Ge₄SeS₃ (P1, #1) | r2SCAN+rVV10 | density 3.982 g/cm³ | mean distance to the nearest neighbour 2.426 Å | lattice constant a 7.028 Å | lattice constant b 7.590 Å | lattice constant c 7.593 Å
InLiO₂ (R3̄m, #166) | MACE-MPA-0 (machine-learned potential) | shear modulus (Hill average) 42.75 GPa | Young's modulus (Hill average) 111.4 GPa | elastic constant C11 219.6 GPa | elastic constant C12 78.11 GPa | elastic constant C13 34.90 GPa | elastic constant C33 143.0 GPa
Al₆Ge₅ (R3̄c, #167) | DFT (r2SCAN) | band edge's slope at 300 K (valence edge at a fixed lattice) 0.17 meV/K | band edge's zero point shift (valence edge at a fixed lattice) 17 meV | band edge's shift at 300 K (valence edge at a fixed lattice) 56 meV
RuWO5 (Amm2) | PET-OMat-S (machine-learned potential) | volume 13 Å³ per atom
SrAl2Ge2 (I4/mmm), (103) surface | DFT (r2SCAN) | work function 3.7 eV
a-ZrO (atomic ratio Zr:O = 33.3:66.7), Cuᵢ, ⟨…⟩ over sites | hybrid DFT (HSE06) (remark: this method missed its lab check; a learned potential made the glass; only 2 of 6 sites gave a value) | vertical level above valence band (charge 0 to -1) 5.04 eV | vertical level below conduction band (charge 0 to -1) 0.08 eV
InCa₆N₅ (P6₃/mcm, #193) | r2SCAN shifted to the HSE06 gap | theoretical onset above band gap 0.43 eV | onset of direct absorption at 10 per μm 2.60 eV | direct absorption at 589 nm 3.3 per μm | efficiency of an ideal solar cell 0.5 μm thick by direct absorption 18.8 %
Sn₇Ir₅ (I4mm, #107), Pt_Ir (9-fold site), sublattice concentration 1/15 | DFT (r2SCAN) | substitution energy -0.3 eV
K2Pt(NO2)3Cl3 (P21/m) | DFT (r2SCAN) | electrons per atom (filled shells, K 3p) 6.0 | band centre from the valence band top (filled shells, K 3p) -10.96 eV | electrons per atom (filled shells, Pt 5d) 8.1 | band centre from the valence band top (filled shells, Pt 5d) -2.80 eV | electrons per atom (filled shells, N 2p) 2.5 | band centre from the valence band top (filled shells, N 2p) -7.33 eV
YKO₂ (R3̄m, #166) | DFT (PBEsol) | density 4.23 g/cm³ | energy above competing phases -130 meV/atom
Al₂H₃P₃O₉ (P6₃/m, #176) | DFT (r2SCAN) | bulk modulus 38 GPa
Sn₇Ge₅ (Cm, #8) | GFN1-xTB (tight binding) (remark: doubtful: it relaxed to a cell whose proportions differ from the given one's by over 8%; without LO-TO splitting) | highest zone-center phonon frequency 245 cm⁻¹
ZnCaBaP₂ (Cmc2₁, #36) | r2SCAN+rVV10 | energy above hull 0.0 meV/atom | cohesive energy 3.81 eV/atom | density 4.13 g/cm³
C₅H₄N₂O₂ (P2₁/m, #11), P = 4 GPa | vdW-DF3-opt1 | volume 8 Å³ per atom [expt.: C5H4N2O2 (P21/m) at ambient pressure: volume 10.17 Å³/atom (293 K, diffraction)]
inverse spinel TiCo₂O₄ (Imma, #74), Ti_Co⁰ (6-fold site), simulation box of 28 atoms | DFT (r2SCAN) (remark: not the ground state) | net spin moment of the cell 19 μB | largest spin moment on one atom 2.600 μB
PaLaSr₂S₆ (R3, #146) | r2SCAN+rVV10 | energy above hull 65 meV/atom | cohesive energy 5.56 eV/atom | density 4.30 g/cm³ | formation energy with spin-orbit coupling -2.224 eV/atom